r2SCAN+rVV10 run on SrCdBiI (#166) finished: I quadrupolar coupling magnitude = 53.6 MHz, I NQR frequency ν_NQR (highest line) = 16.1 MHz
DFT (LDA) run on TiIr₂Cu (#139) finished: volume per atom = 13 Å³/atom
DFT (r2SCAN) run on Zr₃Ti₁₃ (#38) finished: intraband plasma frequency = 3.13 eV, vF,rms = 2.81 ×10⁵ m/s, electrical resistivity times electron MFP = 14.9 ×10⁻¹⁶ Ω m², smallest intraband plasma frequency = 2.96 eV, largest principal plasma frequency = 3.28 eV, ρ0λ along the best axis = 13.2 ×10⁻¹⁶ Ω m²
hybrid DFT (HSE06) run on ScAsS (#62) finished: calculated min. direct gap = 0.74 eV, calculated Eg (with SOC) = 0.46 eV
r2SCAN+rVV10 run on Co(0001) (P6₃/mmc) deposited on InN(0001)A (P6₃mc) (remark: this method failed a lab check: work of separation) finished: ideal work of separation (W_sep) = 3.06 J/m2
r2SCAN+rVV10 run on AgAuSn₂Te₄ (#10) finished: principal component of the electric field gradient at the silver site = 0.86 ×10²¹ V/m², quadrupole asymmetry parameter for silver = 0.26
hybrid DFT (HSE06) run on AgGaSe₂O₈ (#12), +1.2% [001] uniaxial strain finished: calculated energy band gap = 3.3 eV
DFT (r2SCAN) run on Zn₂PCl (#122) finished: Bader partial charge averaged over Zn sites = 0.78 e, Bader partial charge averaged over P sites = -0.88 e, Bader partial charge averaged over Cl sites = -0.68 e
DFT (r2SCAN) run on Pu₂Ti₂O₅Se₂ (#139) finished: reflectance at 450 nm = 23 %, reflectance at 550 nm = 20 %, reflectance at 633 nm = 21 %, reflectance at 650 nm = 21 %
a fit to the RPA's screening (on r2SCAN's bands) run on Rb₅NdO₄ (#59) finished: inverse screening radius = 1.22 Å⁻¹
hybrid DFT (HSE06) run on Tl₂InVF₆ (#2) finished: calculated min. direct gap = 3.43 eV, calculated Eg (with SOC) = 3.30 eV
DFT (r2SCAN) run on BiSb₃S₃Te₃ (#44), at p = 6 GPa finished: lattice constant a = 3.687 angstrom, b = 5.681 angstrom, c = 24.22 angstrom, density = 6.895 g/cm^3, ⟨dNN⟩ = 2.782 angstrom, shortest center-to-vertex distance in the Te coordination polyhedron = 2.840 angstrom
r2SCAN + SOC run on C10H13BrO4S (P-1) finished: energy separation of the spin-split valence bands = 0.00 meV, valence-band linear Rashba/Dresselhaus spin-splitting coefficient = 0.00 eV Å, spin splitting ΔCB = 0.00 meV, spin-splitting coefficient αCB = 0.00 eV Å
DFT (r2SCAN) run on ScCo₄Sn₄Ge₂ (#121) (remark: metallic, and in good metals electrons carry most of the heat) finished: Pugh's ratio B/G = 2.07, vl = 5.07 km s⁻¹, shear wave velocity = 2.75 km s⁻¹, mean sound velocity vm = 3.06 km s⁻¹, Debye temperature (ΘD) = 355 K, theoretical minimum κL = 0.89 W m⁻¹ K⁻¹
DFT (r2SCAN) run on K2Zn(SO4)2·6H2O (P21/c) finished: volume per atom = 10 Å³/atom [lab value: volume = 10.62 Å³/atom (diffraction)]
DFT (r2SCAN) run on HfPdGa (#190) (remark: metallic, and in good metals electrons carry most of the heat) finished: Wiedemann–Franz electronic thermal conductivity at room temperature = 3.4 W m⁻¹ K⁻¹, Pugh's ratio B/G = 2.17, vl = 4.71 km s⁻¹, shear wave velocity = 2.52 km s⁻¹, mean sound velocity vm = 2.81 km s⁻¹, Debye temperature (ΘD) = 325 K, theoretical minimum κL = 0.82 W m⁻¹ K⁻¹
r2SCAN + SOC run on AlGeP (P3m1), holes (remark: The undoped crystal's own electrons and holes change the coefficient by 10 μV/K or more up to 10¹⁸ per cm³ at 900 K, and the second set's often at heavier doping and lower temperature too. Those values hang on the gap, and on giving electrons and holes the same relaxation time. r2SCAN usually makes a gap too narrow. HSE06 gives these bands a gap of 1.20 eV) finished: Seebeck coefficient at 900 K and a carrier concentration of 1e+18 cm⁻³ = 444 μV/K, Seebeck coefficient at 900 K and a carrier concentration of 1e+19 cm⁻³ = 387 μV/K, Seebeck coefficient at 900 K and a carrier concentration of 1e+20 cm⁻³ = 209 μV/K, Seebeck coefficient at 900 K and a carrier concentration of 1e+21 cm⁻³ = 62 μV/K
r2SCAN+rVV10 run on SrSc2S4 (Pnma) finished: density = 3.38 g/cm^3, energy relative to competing phases = -48 meV/atom, crystal binding energy relative to isolated atoms = 5.58 eV per atom
PET-OMat-S (machine-learned potential) run on LuAuSnS3 (Cmcm) finished: volume per atom = 24 Å³/atom
r2SCAN+rVV10 run on non-crystalline Hf₂₆.₃Ti₄Zr₃O₆₆.₇ (remark: a learned potential made the glass) finished: density = 8.632 g/cm^3, elastic modulus = 152.156 GPa, average cation coordination number = 6.372, avg. bond length = 2.092 angstrom, energy of formation = -3.671 eV per atom
DFT (r2SCAN) run on GdAl₃(BO₃)₄ (#155) finished: Gd root mean square displacement (1D RMSD) at 0 K = 0.033 angstrom, Al root mean square displacement (1D RMSD) at 0 K = 0.042 angstrom, B root mean square displacement (1D RMSD) at 0 K = 0.049 angstrom, O root mean square displacement (1D RMSD) at 0 K = 0.052 angstrom
r2SCAN+D3(BJ) run on Hf₃Te₂ (#139), under uniaxial strain of +4.5% in the [100] direction, other dimensions fixed finished: DOS within ~0.2 eV of EF = 0.462 states/eV per atom, strain energy per atom = 21.68 meV/atom, tension-positive uniaxial stress = 6.266 GPa
DFT (r2SCAN) run on YCu₂InO₄ (#164) finished: Y root mean square displacement (1D RMSD) at 0 K = 0.038 angstrom, Cu root mean square displacement (1D RMSD) at 0 K = 0.050 angstrom, In root mean square displacement (1D RMSD) at 0 K = 0.035 angstrom, O root mean square displacement (1D RMSD) at 0 K = 0.054 angstrom
DFT (r2SCAN) run on K17CuC18O18N18 (C2), (111) surface finished: surface energy per unit area = 0.3 J/m2